Computed values

Within r2SCAN+U+rVV10, Cs2RbMnCl6 [I4/mmm] is found to have an electron DOS mass m_de of 1.9 m_e, an effective density of states for electrons at room temperature of 6.6e+19 cm⁻³, a ΔE from CBM to opposite-spin CBM of 2.57 eV, an effective mass (holes) of 1.8 m_e, a hole density-of-states effective mass of 4.2 m_e and an effective density of states for holes at room temperature of 2.2e+20 cm⁻³.
NH5VBP2O9 [P2_1/c] was studied in r2SCAN+U, where its electron DOS mass m_de equals 25 m_e, its effective density of states for electrons at room temperature equals 3.1e+21 cm⁻³, its energy distance to the next-lowest conduction band with the same spin orientation equals 0.01 eV, its hole density-of-states effective mass equals 20 m_e, its effective density of states for holes at room temperature equals 2.2e+21 cm⁻³ and its energy offset ΔE to the next same-spin valence band equals 0.15 eV.
Within r²SCAN, Au2BaP4 [Fddd] is found to have an electron DOS mass m_de of 1.0 m_e, an effective density of states for electrons at room temperature of 2.6e+19 cm⁻³, a splitting between the lowest and second-lowest conduction bands of 0.28 eV, an effective mass (holes) of 0.26 m_e, a hole density-of-states effective mass of 1.7 m_e and an effective density of states for holes at room temperature of 5.6e+19 cm⁻³.
Within r²SCAN, NaTbSi2O6 [P21/c] is found to have an electron DOS mass m_de of 0.50 m_e, an effective density of states for electrons at room temperature of 8.8e+18 cm⁻³, a splitting between the lowest and second-lowest conduction bands of 0.66 eV, an effective mass (holes) of 6.4 m_e, a hole density-of-states effective mass of 11 m_e and an effective density of states for holes at room temperature of 9.1e+20 cm⁻³.
Within r²SCAN, Sr2CaB2O6 [C2/m] is found to have an electron DOS mass m_de of 0.63 m_e, an effective density of states for electrons at room temperature of 1.2e+19 cm⁻³, a splitting between the lowest and second-lowest conduction bands of 1.19 eV, an effective mass (holes) of 1.9 m_e, a hole density-of-states effective mass of 4.0 m_e and an effective density of states for holes at room temperature of 2e+20 cm⁻³.
Within r2SCAN+U, Mo2ScNa3O6 [C2/m] is found to have an electron DOS mass m_de of 12 m_e, an effective density of states for electrons at room temperature of 1e+21 cm⁻³, an energy distance to the next-lowest conduction band with the same spin orientation of 0.01 eV, an effective mass (holes) of 3.5 m_e, a hole density-of-states effective mass of 4.7 m_e and an effective density of states for holes at room temperature of 2.5e+20 cm⁻³.
LiPbYS3 [C2/m] was studied in r²SCAN, where its electron DOS mass m_de equals 0.45 m_e, its effective density of states for electrons at room temperature equals 7.6e+18 cm⁻³, its splitting between the lowest and second-lowest conduction bands equals 0.70 eV, its effective mass (holes) equals 0.41 m_e, its hole density-of-states effective mass equals 0.46 m_e and its effective density of states for holes at room temperature equals 7.8e+18 cm⁻³.
CuFrS3 [C2/c] was studied in r2SCAN+rVV10, where its electron DOS mass m_de equals 2.5 m_e, its effective density of states for electrons at room temperature equals 1e+20 cm⁻³, its splitting between the lowest and second-lowest conduction bands equals 0.18 eV, its effective mass (holes) equals 1.2 m_e, its hole density-of-states effective mass equals 2.4 m_e and its effective density of states for holes at room temperature equals 9.4e+19 cm⁻³.
Within r2SCAN+rVV10, C13H17N3O [Cc] is found to have an electron DOS mass m_de of 3.6 m_e, an effective density of states for electrons at room temperature of 1.7e+20 cm⁻³, a splitting between the lowest and second-lowest conduction bands of 0.08 eV, an effective mass (holes) of 16 m_e, a hole density-of-states effective mass of 12 m_e and an effective density of states for holes at room temperature of 1e+21 cm⁻³.
Within r2SCAN+rVV10, Na4HgSb2 [R-3m] is found to have an electron DOS mass m_de of 1.9 m_e, an effective density of states for electrons at room temperature of 6.6e+19 cm⁻³, a splitting between the lowest and second-lowest conduction bands of 1.01 eV, an effective mass (holes) of 0.94 m_e, a hole density-of-states effective mass of 2.1 m_e and an effective density of states for holes at room temperature of 7.8e+19 cm⁻³.
SrGe2S5 [Fd-3m] was studied in r2SCAN+rVV10, where its electron DOS mass m_de equals 3.0 m_e, its effective density of states for electrons at room temperature equals 1.3e+20 cm⁻³, its splitting between the lowest and second-lowest conduction bands equals 0.02 eV, its effective mass (holes) equals 0.99 m_e, its hole density-of-states effective mass equals 3.0 m_e and its effective density of states for holes at room temperature equals 1.3e+20 cm⁻³.
UK4S5 [I4] was studied in r2SCAN+rVV10, where its electron DOS mass m_de equals 38 m_e, its effective density of states for electrons at room temperature equals 5.9e+21 cm⁻³, its splitting between the lowest and second-lowest conduction bands equals 0.14 eV, its effective mass (holes) equals 6.8 m_e, its hole density-of-states effective mass equals 5.9 m_e and its effective density of states for holes at room temperature equals 3.6e+20 cm⁻³.
ordered W0.25Mo0.75Se2 [P-6m2] was studied in r2SCAN+rVV10, where its electron DOS mass m_de equals 2.1 m_e, its effective density of states for electrons at room temperature equals 7.6e+19 cm⁻³, its splitting between the lowest and second-lowest conduction bands equals 0.09 eV, its effective mass (holes) equals 1.2 m_e, its hole density-of-states effective mass equals 1.0 m_e and its effective density of states for holes at room temperature equals 2.5e+19 cm⁻³.
Measurements on CdTe (F-43m) find a hole mass of 0.72 mₑ (of the heavy hole). Within r2SCAN+rVV10, CdTe [P6422] is found to have an electron DOS mass m_de of 0.076 m_e, an effective density of states for electrons at room temperature of 5.2e+17 cm⁻³, a splitting between the lowest and second-lowest conduction bands of 2.16 eV, an effective mass (holes) of 0.34 m_e, a hole density-of-states effective mass of 0.36 m_e and an effective density of states for holes at room temperature of 5.4e+18 cm⁻³.
Within r²SCAN, Ba2TaO3N [Cmcm] is found to have an electron DOS mass m_de of 1.1 m_e, an effective density of states for electrons at room temperature of 3e+19 cm⁻³, a splitting between the lowest and second-lowest conduction bands of 0.98 eV, an effective mass (holes) of 0.58 m_e, a hole density-of-states effective mass of 1.8 m_e and an effective density of states for holes at room temperature of 5.9e+19 cm⁻³.
In2LiS3Br [R-3m] was studied in r²SCAN, where its electron DOS mass m_de equals 0.44 m_e, its effective density of states for electrons at room temperature equals 7.3e+18 cm⁻³, its splitting between the lowest and second-lowest conduction bands equals 0.19 eV, its effective mass (holes) equals 2.1 m_e, its hole density-of-states effective mass equals 3.0 m_e and its effective density of states for holes at room temperature equals 1.3e+20 cm⁻³.
Within r²SCAN, Ni3K2Se4 [Fmmm] is found to have an electron DOS mass m_de of 1.6 m_e, an effective density of states for electrons at room temperature of 5.2e+19 cm⁻³, a splitting between the lowest and second-lowest conduction bands of 0.55 eV, an effective mass (holes) of 1.5 m_e, a hole density-of-states effective mass of 3.5 m_e and an effective density of states for holes at room temperature of 1.6e+20 cm⁻³.
C13H9NO6 [P-1] was studied in r2SCAN+rVV10, where its electron DOS mass m_de equals 9.3 m_e, its effective density of states for electrons at room temperature equals 7.1e+20 cm⁻³, its splitting between the lowest and second-lowest conduction bands equals 0.00 eV, its effective mass (holes) equals 9.1 m_e, its hole density-of-states effective mass equals 8.8 m_e and its effective density of states for holes at room temperature equals 6.5e+20 cm⁻³.
Within r²SCAN, RhZnLiF6 [P4_2nm] is found to have an electron DOS mass m_de of 3.0 m_e, an effective density of states for electrons at room temperature of 1.3e+20 cm⁻³, a splitting between the lowest and second-lowest conduction bands of 0.00 eV, an effective mass (holes) of 28 m_e, a hole density-of-states effective mass of 28 m_e and an effective density of states for holes at room temperature of 3.6e+21 cm⁻³.
Within r2SCAN+rVV10, C32H36N2 [P-1] is found to have an electron DOS mass m_de of 3.2 m_e, an effective density of states for electrons at room temperature of 1.5e+20 cm⁻³, a splitting between the lowest and second-lowest conduction bands of 0.91 eV, an effective mass (holes) of 5.9 m_e, a hole density-of-states effective mass of 7.1 m_e and an effective density of states for holes at room temperature of 4.7e+20 cm⁻³.
HgAgCsSe2 [Cmme] was studied in r2SCAN+rVV10, where its electron DOS mass m_de equals 0.28 m_e, its effective density of states for electrons at room temperature equals 3.7e+18 cm⁻³, its splitting between the lowest and second-lowest conduction bands equals 0.44 eV, its effective mass (holes) equals 0.69 m_e, its hole density-of-states effective mass equals 0.77 m_e and its effective density of states for holes at room temperature equals 1.7e+19 cm⁻³.
Within r²SCAN, Mg2ZnSnF8 [Cmmm] is found to have an electron DOS mass m_de of 0.76 m_e, an effective density of states for electrons at room temperature of 1.7e+19 cm⁻³, a splitting between the lowest and second-lowest conduction bands of 1.17 eV, an effective mass (holes) of 1.8 m_e, a hole density-of-states effective mass of 5.8 m_e and an effective density of states for holes at room temperature of 3.5e+20 cm⁻³.
Within r2SCAN+U, Mn2LiSbO6 [R3] is found to have an electron DOS mass m_de of 4.8 m_e, an effective density of states for electrons at room temperature of 2.7e+20 cm⁻³, an energy distance to the next-lowest conduction band with the same spin orientation of 0.26 eV, a ΔE from CBM to opposite-spin CBM of 1.01 eV, an effective mass (holes) of 1.5 m_e and a hole density-of-states effective mass of 2.5 m_e.
Within r²SCAN, GaInMgO4 [Imma] is found to have an electron DOS mass m_de of 0.27 m_e, an effective density of states for electrons at room temperature of 3.5e+18 cm⁻³, a splitting between the lowest and second-lowest conduction bands of 2.51 eV, an effective mass (holes) of 1.9 m_e, a hole density-of-states effective mass of 1.9 m_e and an effective density of states for holes at room temperature of 6.6e+19 cm⁻³.
CrTl3Li3Br8 [C2/m] was studied in r2SCAN+U+rVV10, where its electron DOS mass m_de equals 2.4 m_e, its effective density of states for electrons at room temperature equals 9.5e+19 cm⁻³, its energy distance to the next-lowest conduction band with the same spin orientation equals 0.75 eV, its ΔE from CBM to opposite-spin CBM equals 0.18 eV, its effective mass (holes) equals 3.9 m_e and its hole density-of-states effective mass equals 2.6 m_e.
TlLiP2O7 [P2_1] was studied in r²SCAN, where its electron DOS mass m_de equals 0.76 m_e, its effective density of states for electrons at room temperature equals 1.7e+19 cm⁻³, its splitting between the lowest and second-lowest conduction bands equals 1.02 eV, its effective mass (holes) equals 5.4 m_e, its hole density-of-states effective mass equals 10 m_e and its effective density of states for holes at room temperature equals 8.5e+20 cm⁻³.
Within r2SCAN+rVV10, ThLiRbTe3 [Cmcm] is found to have an electron DOS mass m_de of 0.85 m_e, an effective density of states for electrons at room temperature of 2e+19 cm⁻³, a splitting between the lowest and second-lowest conduction bands of 0.11 eV, an effective mass (holes) of 1.5 m_e, a hole density-of-states effective mass of 4.2 m_e and an effective density of states for holes at room temperature of 2.2e+20 cm⁻³.
Within r2SCAN+U, PdNiO3 [C2/c] is found to have an electron DOS mass m_de of 4.2 m_e, an effective density of states for electrons at room temperature of 2.1e+20 cm⁻³, an energy distance to the next-lowest conduction band with the same spin orientation of 0.04 eV, an effective mass (holes) of 5.0 m_e, a hole density-of-states effective mass of 6.0 m_e and an effective density of states for holes at room temperature of 3.7e+20 cm⁻³.
MnNb3O6 [C2/m] was studied in r2SCAN+U, where its electron DOS mass m_de equals 3.3 m_e, its effective density of states for electrons at room temperature equals 1.5e+20 cm⁻³, its energy distance to the next-lowest conduction band with the same spin orientation equals 0.03 eV, its effective mass (holes) equals 2.8 m_e, its hole density-of-states effective mass equals 4.5 m_e and its effective density of states for holes at room temperature equals 2.4e+20 cm⁻³.
NH4MnBr3 [P6_3] was studied in r2SCAN+U+rVV10, where its electron DOS mass m_de equals 0.67 m_e, its effective density of states for electrons at room temperature equals 1.4e+19 cm⁻³, its energy distance to the next-lowest conduction band with the same spin orientation equals 0.09 eV, its effective mass (holes) equals 4.1 m_e, its hole density-of-states effective mass equals 7.0 m_e and its effective density of states for holes at room temperature equals 4.6e+20 cm⁻³.
Within r²SCAN, PrV2O9I [Pbcm] is found to have an electron DOS mass m_de of 13 m_e, an effective density of states for electrons at room temperature of 1.1e+21 cm⁻³, a splitting between the lowest and second-lowest conduction bands of 0.00 eV, an effective mass (holes) of 5.4 m_e, a hole density-of-states effective mass of 5.6 m_e and an effective density of states for holes at room temperature of 3.3e+20 cm⁻³.
Ba2TiSi2O8 [P4bm] was studied in r²SCAN, where its electron DOS mass m_de equals 7.1 m_e, its effective density of states for electrons at room temperature equals 4.7e+20 cm⁻³, its splitting between the lowest and second-lowest conduction bands equals 0.04 eV, its effective mass (holes) equals 3.9 m_e, its hole density-of-states effective mass equals 12 m_e and its effective density of states for holes at room temperature equals 1e+21 cm⁻³.